crystal & symmetry & system & expt. & theory & remark & workfunction [eV] \\
\hline
(001)-oriented tetragonal Al2 B1 La1 Ru2 surface & P4/mmm & terminated by half a layer of La, with Al beneath & - & DFT (r2SCAN) & - & 2.45 \\
(111)-oriented cubic Au1 Cu4 Er1 surface & F-43m & terminated by 3 Cu, with Au beneath & - & DFT (r2SCAN) & - & 4.26 \\
rock-salt NbC & Fm-3m & (110) surface, ending in half a plane of NbC over NbC & NbC (Fm-3m): work function 4.1 eV & DFT (r2SCAN) & - & 3.65 \\
WCo3 & P-6m2 & (11-24) surface & - & DFT (r2SCAN) & - & 4.48 \\
BaRuZn2Ga & P4/mmm & (001) surface, ending in BaGa over RuZn2 & - & DFT (r2SCAN) & - & 2.92 \\
(102)-oriented tetragonal La1 N1 Ni1 surface & P4_2/mmc & no spin & - & DFT (r2SCAN) & - & 2.72 \\
NbWC2 & P63/mmc & (10-13) surface & - & DFT (r2SCAN) & - & 3.93 \\
(110)-oriented tetragonal Nb1 Ni1 surface & P4/mmm & 3.8 Å film & - & HISS+SOC & - & 3.84 \\
(0001)-oriented hexagonal Mg2 Pt1 Si1 surface & P6_3/mmc & - & - & DFT (r2SCAN) & - & 2.08 \\
(100)-oriented orthorhombic Co7 Cu1 surface & Imm2 & 6.1 Å film & - & DFT (r2SCAN) & - & 4.44 \\
(110)-oriented tetragonal Ga1 Ir1 O6 Te1 surface & P4_2nm & - & - & DFT (r2SCAN) & - & 6.20 \\
(010)-oriented orthorhombic Ca2 La1 Rh1 surface & Cmcm & - & - & DFT (r2SCAN) & - & 2.90 \\
(010)-oriented monoclinic As5 P1 Sc6 surface & C2/m & 5.7 Å film & - & SG4 & - & 4.13 \\
(112)-oriented tetragonal Nb1 Rh1 surface & P4/mmm & - & - & DFT (r2SCAN) & - & 3.86 \\
Zr2WTiTe8 & C2/m & sheet, 1 layer & - & hybrid DFT (HSE06) & - & 4.81 \\
(100)-oriented tetragonal Al1 Cu1 Ni2 surface & I4/mmm & 7.4 Å film & - & DFT (LDA) & - & 4.96 \\
(11-23)-oriented hexagonal Al1 Co2 Nb1 surface & P6_3/mmc & - & - & DFT (r2SCAN) & - & 4.10 \\
orthorhombic La1 S1 Te2 & Cmcm & two-dimensional crystal, 1 layer & - & r2SCAN+D4 & doubtful & 4.90 \\
(100)-oriented tetragonal Au1 Pt1 W1 surface & P4/nmm & 9.7 Å film & - & DFT (r2SCAN) & - & 4.77 \\
(001)-oriented orthorhombic Mo3 Ta1 surface & Imma & - & - & DFT (r2SCAN) & - & 4.67 \\
Hf3SnC & Cmcm & (130) surface & - & DFT (PBEsol) & - & 4.05 \\
(001)-oriented orthorhombic Al1 Ga2 La1 Pt1 surface & Imm2 & terminated by half a layer of La, with Ga beneath & - & DFT (r2SCAN) & - & 2.50 \\
(21-31)-oriented hexagonal Sr1 Zn5 surface & P6/mmm & - & - & DFT (r2SCAN) & - & 3.60 \\
(20-21)-oriented hexagonal BaVSe3 surface & P6_3/mmc & terminated by Se (out of BaSe3), with BaSe (out of BaSe3) and V beneath & - & DFT (r2SCAN) & - & 4.35 \\
YRu4Sn6 & I-42m & (101) surface, ending in half a plane of Sn over Ru & - & DFT (r2SCAN) & - & 4.38 \\
ZrCo4Zn & F-43m & (111) surface, ending in half a plane of Zn over 3 Co & - & DFT (r2SCAN) & - & 4.46 \\
(11-20)-oriented trigonal Al1 In2 N3 surface & P-3m1 & 7.9 Å film & - & DFT (LDA) & - & 4.75 \\
(001)-oriented rock-salt CeO surface & - & 12.3 Å film & - & SCAN+rVV10 & - & 2.65 \\
(10-10)-oriented trigonal C1 Nb1 Ti1 surface & P3m1 & Nb-terminated, with C beneath & - & DFT (r2SCAN) & - & 3.46 \\
Ca5Ga3 & I4/mcm & (110) surface, ending in half a plane of Ga over Ca4Ga2 & - & DFT (r2SCAN) & - & 3.36 \\
(10-11)-oriented rhombohedral Ag2 Al7 Ca3 surface & R-3m & terminated by half a layer of Ca, with Al beneath & - & DFT (r2SCAN) & - & 3.06 \\
(010)-oriented triclinic Bi4 K1 Pt1 Rh3 Sr1 surface & P-1 & - & - & r2SCAN+rVV10 & - & 3.70 \\